1. alpha-Li2O: r2SCAN meta-GGA mass density at room temperature 2.01 g/cm^3, B_static 87 GPa, 0 K bulk modulus 80 GPa, 300 K bulk modulus 78 GPa, heat capacity Cp at room temperature 54.0 J/(mol K), heat capacity per unit mass at room temperature 1.81 J/(g K) [experimental value: density 2.013 g/cm³ (given as specific gravity), bulk modulus 82 GPa (300 K, from elastic constants by inelastic neutron scattering), heat capacity 54.1 J/(mol K) (298 K)]
2. Ba1 Si2 Zn2 in #139: r2SCAN meta-GGA mass density at room temperature 5.19 g/cm^3, B_static 67 GPa, 0 K bulk modulus 66 GPa, 300 K bulk modulus 63 GPa, heat capacity Cp at room temperature 120.0 J/(mol K), heat capacity per unit mass at room temperature 0.370 J/(g K)
3. Bi2 Mn1 Te4 in #166: r²SCAN+rVV10 mass density at room temperature 7.20 g/cm^3, B_static 31 GPa, 0 K bulk modulus 30 GPa, 300 K bulk modulus 26 GPa, heat capacity Cp at room temperature 174.3 J/(mol K), heat capacity per unit mass at room temperature 0.177 J/(g K)
4. hexagonal GaTe: r²SCAN+rVV10 mass density at room temperature 5.33 g/cm^3, B_static 23 GPa, 0 K bulk modulus 22 GPa, 300 K bulk modulus 20 GPa, heat capacity Cp at room temperature 48.0 J/(mol K), heat capacity per unit mass at room temperature 0.243 J/(g K) [experimental value: GaTe (C2/m): bulk modulus 36.1 GPa (high-pressure diffraction), heat capacity 48.96 J/(mol K) (298.15 K, adiabatic calorimetry); GaTe (monoclinic, C2/m): density 5.44 g/cm³]
5. Ca1 Lu2 O4 in #62: r2SCAN meta-GGA mass density at room temperature 8.09 g/cm^3, B_static 123 GPa, 0 K bulk modulus 122 GPa, 300 K bulk modulus 122 GPa, heat capacity Cp at room temperature 147.0 J/(mol K), heat capacity per unit mass at room temperature 0.324 J/(g K) [experimental value: density 8.09 g/cm³ (CaFe2O4 type, single crystal, X-ray diffraction)]
6. B1 Mg1 Na1 O3 in #15: r2SCAN meta-GGA mass density at room temperature 2.91 g/cm^3, B_static 94 GPa, 0 K bulk modulus 89 GPa, 300 K bulk modulus 85 GPa, heat capacity Cp at room temperature 104.4 J/(mol K), heat capacity per unit mass at room temperature 0.986 J/(g K)
7. hexagonal Li2O2 in #194: r2SCAN meta-GGA mass density at room temperature 2.31 g/cm^3, B_static 80 GPa, 0 K bulk modulus 74 GPa, 300 K bulk modulus 71 GPa, heat capacity Cp at room temperature 76.8 J/(mol K), heat capacity per unit mass at room temperature 1.68 J/(g K) [experimental value: density 2.31 g/cm³, bulk modulus 94.77 GPa (powder, synchrotron XRD in a diamond anvil cell to 57 GPa), heat capacity 70.6 J/(mol K) (298 K)]
8. Cr6 Ge6 Sc1 in #38: r2SCAN meta-GGA mass density at room temperature 6.53 g/cm^3, B_static 85 GPa, 0 K bulk modulus 83 GPa, 300 K bulk modulus 79 GPa, heat capacity Cp at room temperature 313 J/(mol K), heat capacity per unit mass at room temperature 0.396 J/(g K)
9. Cu1 S2 Y1 in #19: r2SCAN meta-GGA mass density at room temperature 4.42 g/cm^3, B_static 79 GPa, 0 K bulk modulus 78 GPa, 300 K bulk modulus 74 GPa, heat capacity Cp at room temperature 95.2 J/(mol K), heat capacity per unit mass at room temperature 0.439 J/(g K)
10. O12 Pb4 Ti3 Zr1 in #107: r2SCAN meta-GGA mass density at room temperature 7.75 g/cm^3, B_static 50 GPa, 0 K bulk modulus 52 GPa, 300 K bulk modulus 52 GPa, heat capacity Cp at room temperature 408 J/(mol K), heat capacity per unit mass at room temperature 0.325 J/(g K)
11. La5 Sn3 in #193: r2SCAN meta-GGA mass density at room temperature 6.21 g/cm^3, B_static 47 GPa, 0 K bulk modulus 47 GPa, 300 K bulk modulus 46 GPa, heat capacity Cp at room temperature 202.4 J/(mol K), heat capacity per unit mass at room temperature 0.193 J/(g K)
12. alpha-Sr3(PO4)2 in #166: r2SCAN meta-GGA mass density at room temperature 4.44 g/cm^3, B_static 96 GPa, 0 K bulk modulus 92 GPa, 300 K bulk modulus 88 GPa, heat capacity Cp at room temperature 235 J/(mol K), heat capacity per unit mass at room temperature 0.520 J/(g K) [experimental value: density 4.53 g/cm³ (trigonal), bulk modulus 89.5 GPa (powder, room-temperature synchrotron XRD in multianvil press to 20 GPa)]
13. D019 Fe3Sn: r2SCAN meta-GGA mass density at room temperature 8.26 g/cm^3, B_static 117 GPa, 0 K bulk modulus 114 GPa, 300 K bulk modulus 109 GPa, heat capacity Cp at room temperature 98.0 J/(mol K), heat capacity per unit mass at room temperature 0.342 J/(g K)
14. 1T-ZrS2 in #164: r²SCAN+rVV10 mass density at room temperature 3.71 g/cm^3, B_static 29 GPa, 0 K bulk modulus 28 GPa, 300 K bulk modulus 25 GPa, heat capacity Cp at room temperature 68.1 J/(mol K), heat capacity per unit mass at room temperature 0.438 J/(g K) [experimental value: density 3.82 g/cm³ (hexagonal, theoretical density), bulk modulus 32.7 GPa (powder, synchrotron XRD without pressure medium), heat capacity 68.8 J/(mol K) (298 K)]
15. 1T-HfS2: r²SCAN+rVV10 mass density at room temperature 5.93 g/cm^3, B_static 29 GPa, 0 K bulk modulus 28 GPa, 300 K bulk modulus 26 GPa, heat capacity Cp at room temperature 68.1 J/(mol K), heat capacity per unit mass at room temperature 0.281 J/(g K) [experimental value: density 6.03 g/cm³, bulk modulus 31.9 GPa]
16. Au in Fm-3m: r2SCAN meta-GGA mass density at room temperature 18.33 g/cm^3, B_static 153 GPa, 0 K bulk modulus 151 GPa, 300 K bulk modulus 139 GPa, heat capacity Cp at room temperature 26.3 J/(mol K), heat capacity per unit mass at room temperature 0.134 J/(g K) [experimental value: density 19.3 g/cm³ (pure), bulk modulus 173 GPa (fcc), heat capacity 26 J/(mol K) (ordinary temperatures)]